Computed values

## MoSn2 in P6222, hexagonal
PET-OMAD-S (machine-learned potential) results
formation energy per atom: -0.05 eV per atom

## W3MoSe8 in P-6m2
r²SCAN+rVV10 results
specific heat capacity at 300 K: 0.217 J g⁻¹ K⁻¹

## ordered Ti2Sn0.5Ge0.5N in P-6m2, hexagonal
r²SCAN results
unscreened Drude plasma frequency ħω_p: 4.82 eV
minimum Drude plasma frequency over polarization directions: 2.64 eV
lowest plasmon excitation energy: 16.10 eV
total solar absorptance of an opaque surface: 41 %
VLT (10 nm film): 23 %
width of the hyperbolic region: 0.00 eV

## amorphous Si–Al–O–N (22.5 at.% Si, 13.8 at.% Al, 59.9 at.% O and 3.8 at.% N)
r²SCAN with HSE06's shift results
remark: a learned potential made the glass
theoretical Tauc bandgap E_g: 5.955 eV
refractive index (633 nm): 1.556

## TiCoPt2 in I4/mmm, tetragonal
r²SCAN with spin–orbit coupling results
orbital magnetic moment of titanium with spins along c: -0.002 μ_B
orbital magnetic moment of cobalt with spins along c: 0.068 μ_B

## amorphous La2Si2O7, F on O's site
HSE results
remark: this method failed its lab check; a learned potential made the glass; the carrier often lies away from the defect
CTL standard deviation across sites, (+1/0), relative to E_VBM: 0.42 eV
CTL standard deviation across sites, (0/-1), relative to E_VBM: 0.58 eV
CTL standard deviation across sites, (+1/-1), relative to E_VBM: 0.44 eV

## SnC2N2Se2 in P-1, triclinic
DFT-LDA results
theoretical E_g^dir: 2.091 eV

## HI3O8 in P21/c
r²SCAN+rVV10 results
electric field gradient V_zz at H: 2.85 ×10²¹ V/m²
EFG asymmetry parameter η at the H site: 0.12
H NQCC (absolute value): 0.197 MHz
frequency of the uppermost H NQR line: 0.154 MHz

## orthopyroxene MnGeO3
rev-vdW-DF2 results
cell volume per atom: 12.3 Å3/atom
observed: volume = 12.07 Å³/atom (diffraction)

## double perovskite Cs2NaTbCl6
a search for hops corrected in HSE06 (with a learned potential, which alone relaxed some or all structures) results
HSE06 hybrid-functional diffusion barrier of chlorine vacancies along the easiest route: 0.707 eV

## ScNbSi2O8 in I-4m2, tetragonal, conduction-band electrons
HSE06 with spin–orbit coupling results
Seebeck coefficient at 900 K and a carrier concentration of 1e+18 cm⁻³: -806 uV/K
Seebeck coefficient at 900 K and a carrier concentration of 1e+19 cm⁻³: -608 uV/K
Seebeck coefficient at 900 K and a carrier concentration of 1e+20 cm⁻³: -410 uV/K
Seebeck coefficient at 900 K and a carrier concentration of 1e+21 cm⁻³: -212 uV/K

## CaScAlSiO6 in C2, monoclinic
r²SCAN results
remark: signs depend on the cell's orientation
piezoelectric tensor component e14: -0.18 C/m²
piezoelectric tensor component e16: 0.11 C/m²
piezoelectric tensor component e21: 0.00 C/m²
piezoelectric tensor component e22: -0.01 C/m²
piezoelectric tensor component e23: 0.12 C/m²
piezoelectric tensor component e25: -0.07 C/m²

## ZrPtGe in F-43m, cubic
r²SCAN results
rms vibrational amplitude of zirconium along a single axis at T = 0 K: 0.033 Å
rms vibrational amplitude of platinum along a single axis at T = 0 K: 0.029 Å
rms vibrational amplitude of germanium along a single axis at T = 0 K: 0.038 Å

## B2AsP in I-42d, tetragonal
perturbation theory (r²SCAN) results
ε_∞ used in AMSET: 9.1

## Pr4AsS3 in Pm-3m, cubic
r²SCAN results
formation energy per atom: -2.19 eV per atom

## LaSn2 in Cmmm
r²SCAN results
u_rms(La) along a at 298 K: 0.088 Å
root mean square displacement (RMSD) of La along the crystallographic b axis at 298 K: 0.094 Å
rms displacement of La along c at 298 K: 0.086 Å
u_rms(Sn) along a at 298 K: 0.106 Å
root mean square displacement (RMSD) of Sn along the crystallographic b axis at 298 K: 0.130 Å
rms displacement of Sn along c at 298 K: 0.110 Å